Calculated properties

Task: estimate the r2SCAN shifted to the HSE06 gap result for trigonal PbInGaF6 [P312].
Answer: refractive index n (λ → ∞) 1.69, electronic contribution to the dielectric constant 2.87, refractive index n (λ = 589 nm) 1.74, birefringence in the long-wavelength limit 0.030, birefringence Δn at 589 nm 0.029 and Abbe value 21

Q: What does r2SCAN shifted to the HSE06 gap give for orthorhombic Ba2Co3N2 [Cmce]?
A: The refractive index n (λ → ∞) is 4.92, the electronic contribution to the dielectric constant is 24.2, the refractive index n (λ = 589 nm) is 2.59, the birefringence in the long-wavelength limit is 2.550, the birefringence Δn at 589 nm is 0.628 and the direct absorption onset at α = 1 μm⁻¹ is 0.19 eV.

Q: What does r2SCAN shifted to the HSE06 gap give for monoclinic K4OsO5 [C2]?
A: The refractive index n (λ → ∞) is 1.82, the electronic contribution to the dielectric constant is 3.30, the refractive index n (λ = 589 nm) is 1.89, the birefringence in the long-wavelength limit is 0.144, the birefringence Δn at 589 nm is 0.215 and the direct absorption onset at α = 1 μm⁻¹ is 2.58 eV.

Task: estimate the r2SCAN+rVV10 shifted to the HSE06 gap result for rhombohedral RbYS2 [R-3m].
Answer: refractive index n (λ → ∞) 2.13, electronic contribution to the dielectric constant 4.53, refractive index n (λ = 589 nm) 2.22, birefringence in the long-wavelength limit 0.076, birefringence Δn at 589 nm 0.095 and Abbe value 16

Q: What does r2SCAN shifted to the HSE06 gap give for RbKCdF4 [I4mm]?
A: The refractive index n (λ → ∞) is 1.45, the electronic contribution to the dielectric constant is 2.09, the refractive index n (λ = 589 nm) is 1.45, the birefringence in the long-wavelength limit is 0.004, the birefringence Δn at 589 nm is 0.004 and the Abbe value is 80.

Q: What does r2SCAN+rVV10 shifted to the HSE06 gap give for triclinic C23H13Cl2NO [P-1]?
A: The refractive index n (λ → ∞) is 2.15, the electronic contribution to the dielectric constant is 4.64, the refractive index n (λ = 589 nm) is 2.85, the birefringence in the long-wavelength limit is 1.034, the birefringence Δn at 589 nm is 2.406 and the direct absorption onset at α = 1 μm⁻¹ is 2.25 eV.

Q: What does r2SCAN shifted to the HSE06 gap give for PrPmO2(O2) [Cm]?
A: The refractive index n (λ → ∞) is 1.96, the electronic contribution to the dielectric constant is 3.83, the refractive index n (λ = 589 nm) is 1.99, the birefringence in the long-wavelength limit is 0.102, the birefringence Δn at 589 nm is 0.109 and the Abbe value is 42.

Q: What does r2SCAN shifted to the HSE06 gap give for trigonal Y6MgSn2S14 [P3]?
A: The refractive index n (λ → ∞) is 2.53, the electronic contribution to the dielectric constant is 6.41, the refractive index n (λ = 589 nm) is 2.69, the birefringence in the long-wavelength limit is 0.069, the birefringence Δn at 589 nm is 0.090 and the Abbe value is 13.

Task: estimate the r2SCAN shifted to the HSE06 gap + spin-orbit coupling result for orthorhombic ZnBeI4 [I222].
Answer: refractive index n (λ → ∞) 2.01, electronic contribution to the dielectric constant 4.02, refractive index n (λ = 589 nm) 2.07, birefringence in the long-wavelength limit 0.089, birefringence Δn at 589 nm 0.100 and Abbe value 23

Task: estimate the r2SCAN+rVV10 shifted to the HSE06 gap result for C11H20N2O [P21].
Answer: refractive index n (λ → ∞) 1.63, electronic contribution to the dielectric constant 2.64, refractive index n (λ = 589 nm) 1.64, birefringence in the long-wavelength limit 0.057, birefringence Δn at 589 nm 0.061 and Abbe value 58

In experiments on BaGa4Se7 (Pc), the refractive index is 2.4699 (at 1970 nm, middle principal value, 298 K, prism).
Task: estimate the r2SCAN+rVV10 shifted to the HSE06 gap result for BaGa4Se7 [Pmn21].
Answer: refractive index n (λ → ∞) 2.55, electronic contribution to the dielectric constant 6.50, refractive index n (λ = 589 nm) 2.73, birefringence in the long-wavelength limit 0.105, birefringence Δn at 589 nm 0.134 and direct absorption onset at α = 1 μm⁻¹ 2.95 eV

Task: estimate the r2SCAN shifted to the HSE06 gap result for ErWO4Cl [C2/m].
Answer: refractive index n (λ → ∞) 1.90, electronic contribution to the dielectric constant 3.60, refractive index n (λ = 589 nm) 1.93, birefringence in the long-wavelength limit 0.096, birefringence Δn at 589 nm 0.104 and Abbe value 36

Task: estimate the r2SCAN shifted to the HSE06 gap result for tetragonal Cs2TlBiO4 [I-4].
Answer: refractive index n (λ → ∞) 2.19, electronic contribution to the dielectric constant 4.79, refractive index n (λ = 589 nm) 3.06, birefringence in the long-wavelength limit 0.110, birefringence Δn at 589 nm 0.231 and direct absorption onset at α = 1 μm⁻¹ 2.17 eV

Task: estimate the r2SCAN shifted to the HSE06 gap result for monoclinic BaZrV2O8 [C2/m].
Answer: refractive index n (λ → ∞) 1.93, electronic contribution to the dielectric constant 3.73, refractive index n (λ = 589 nm) 1.98, birefringence in the long-wavelength limit 0.063, birefringence Δn at 589 nm 0.064 and Abbe value 26

Task: estimate the r2SCAN+U+rVV10 shifted to the HSE06 gap result for trigonal Rb3CaMn2Cl9 [P-3m1].
Answer: refractive index n (λ → ∞) 1.70, electronic contribution to the dielectric constant 2.88, refractive index n (λ = 589 nm) 1.72, birefringence in the long-wavelength limit 0.000, birefringence Δn at 589 nm 0.000 and Abbe value 43

Task: estimate the r2SCAN+U shifted to the HSE06 gap result for trigonal NiCr5O9 [P-3].
Answer: refractive index n (λ → ∞) 2.43, electronic contribution to the dielectric constant 5.91, refractive index n (λ = 589 nm) 2.67, birefringence in the long-wavelength limit 0.097, birefringence Δn at 589 nm 0.135 and direct absorption onset at α = 1 μm⁻¹ 1.80 eV

Task: estimate the r2SCAN+U+rVV10 shifted to the HSE06 gap result for monoclinic NaTl2VCl6 [C2/m].
Answer: refractive index n (λ → ∞) 1.86, electronic contribution to the dielectric constant 3.47, refractive index n (λ = 589 nm) 1.91, birefringence in the long-wavelength limit 0.048, birefringence Δn at 589 nm 0.058 and Abbe value 26

Task: estimate the r2SCAN+rVV10 shifted to the HSE06 gap result for orthorhombic CsCu2Cl3 [Cmcm].
Answer: refractive index n (λ → ∞) 1.81, electronic contribution to the dielectric constant 3.28, refractive index n (λ = 589 nm) 1.84, birefringence in the long-wavelength limit 0.043, birefringence Δn at 589 nm 0.047 and Abbe value 35

Task: estimate the r2SCAN shifted to the HSE06 gap result for sternbergite (AgFe2S3) [Cmce].
Answer: refractive index n (λ → ∞) 2.78, electronic contribution to the dielectric constant 7.75, refractive index n (λ = 589 nm) 3.26, birefringence in the long-wavelength limit 0.238, birefringence Δn at 589 nm 0.381 and direct absorption onset at α = 1 μm⁻¹ 2.36 eV

Q: What does r2SCAN+rVV10 shifted to the HSE06 gap give for monoclinic Cs2MnRhS4 [C2/c]?
A: The refractive index n (λ → ∞) is 2.86, the electronic contribution to the dielectric constant is 8.17, the refractive index n (λ = 589 nm) is 2.17, the birefringence in the long-wavelength limit is 0.704, the birefringence Δn at 589 nm is 1.116 and the direct absorption onset at α = 1 μm⁻¹ is 0.91 eV.

Task: estimate the r2SCAN+U shifted to the HSE06 gap result for triclinic LiCu2UCl8 [P-1].
Answer: refractive index n (λ → ∞) 1.94, electronic contribution to the dielectric constant 3.75, refractive index n (λ = 589 nm) 1.67, birefringence in the long-wavelength limit 0.188, birefringence Δn at 589 nm 0.135 and direct absorption onset at α = 1 μm⁻¹ 1.58 eV

Q: What does r2SCAN+rVV10 shifted to the HSE06 gap give for trigonal CsMgRhCl6 [P312]?
A: The refractive index n (λ → ∞) is 1.77, the electronic contribution to the dielectric constant is 3.14, the refractive index n (λ = 589 nm) is 1.82, the birefringence in the long-wavelength limit is 0.019, the birefringence Δn at 589 nm is 0.028 and the Abbe value is 21.

Q: What does r2SCAN+U shifted to the HSE06 gap give for rhombohedral MnSiF6 [R-3]?
A: The refractive index n (λ → ∞) is 1.41, the electronic contribution to the dielectric constant is 1.99, the refractive index n (λ = 589 nm) is 1.42, the birefringence in the long-wavelength limit is 0.001, the birefringence Δn at 589 nm is 0.001 and the Abbe value is 110.

Task: estimate the r2SCAN+rVV10 shifted to the HSE06 gap result for monoclinic SnSeS [C2/m].
Answer: refractive index n (λ → ∞) 2.77, electronic contribution to the dielectric constant 7.66, refractive index n (λ = 589 nm) 3.04, birefringence in the long-wavelength limit 0.179, birefringence Δn at 589 nm 0.220 and direct absorption onset at α = 1 μm⁻¹ 1.97 eV

Q: What does r2SCAN shifted to the HSE06 gap give for tetragonal Fr2IrF6 [I4/mmm]?
A: The refractive index n (λ → ∞) is 1.57, the electronic contribution to the dielectric constant is 2.46, the refractive index n (λ = 589 nm) is 1.59, the birefringence in the long-wavelength limit is 0.023, the birefringence Δn at 589 nm is 0.024 and the direct absorption onset at α = 1 μm⁻¹ is 5.73 eV.

Q: What does r2SCAN shifted to the HSE06 gap + spin-orbit coupling give for Tl3IBr2 [P-3m1]?
A: The refractive index n (λ → ∞) is 2.34, the electronic contribution to the dielectric constant is 5.48, the refractive index n (λ = 589 nm) is 2.57, the birefringence in the long-wavelength limit is 0.006, the birefringence Δn at 589 nm is 0.008 and the direct absorption onset at α = 1 μm⁻¹ is 2.38 eV.

Task: estimate the r2SCAN+rVV10 shifted to the HSE06 gap result for triclinic Li2CaNpCl8 [P-1].
Answer: refractive index n (λ → ∞) 1.70, electronic contribution to the dielectric constant 2.90, refractive index n (λ = 589 nm) 1.73, birefringence in the long-wavelength limit 0.054, birefringence Δn at 589 nm 0.060 and Abbe value 37

Q: What does r2SCAN shifted to the HSE06 gap give for TlPbRhF6 [P-31c]?
A: The refractive index n (λ → ∞) is 1.71, the electronic contribution to the dielectric constant is 2.94, the refractive index n (λ = 589 nm) is 1.75, the birefringence in the long-wavelength limit is 0.038, the birefringence Δn at 589 nm is 0.039 and the Abbe value is 29.

Task: estimate the r2SCAN+U shifted to the HSE06 gap result for orthorhombic LiMnGeO4 [Imma].
Answer: refractive index n (λ → ∞) 1.94, electronic contribution to the dielectric constant 3.77, refractive index n (λ = 589 nm) 2.00, birefringence in the long-wavelength limit 0.161, birefringence Δn at 589 nm 0.171 and Abbe value 17

Task: estimate the r2SCAN shifted to the HSE06 gap + spin-orbit coupling result for orthorhombic BiMg2VO6 [Cmcm].
Answer: refractive index n (λ → ∞) 2.01, electronic contribution to the dielectric constant 4.03, refractive index n (λ = 589 nm) 2.07, birefringence in the long-wavelength limit 0.071, birefringence Δn at 589 nm 0.084 and Abbe value 25

Q: What does r2SCAN shifted to the HSE06 gap give for monoclinic YGeF7 [P21/c]?
A: The refractive index n (λ → ∞) is 1.46, the electronic contribution to the dielectric constant is 2.13, the refractive index n (λ = 589 nm) is 1.46, the birefringence in the long-wavelength limit is 0.015, the birefringence Δn at 589 nm is 0.015 and the Abbe value is 100.

As measured, MnAlCl5 (phase not stated) has a refractive index of 1.73 (single crystal, at 589 nm, least principal value).
Task: estimate the r2SCAN+U+rVV10 shifted to the HSE06 gap result for monoclinic MnAlCl5 [C2/c].
Answer: refractive index n (λ → ∞) 1.71, electronic contribution to the dielectric constant 2.93, refractive index n (λ = 589 nm) 1.74, birefringence in the long-wavelength limit 0.037, birefringence Δn at 589 nm 0.041 and Abbe value 41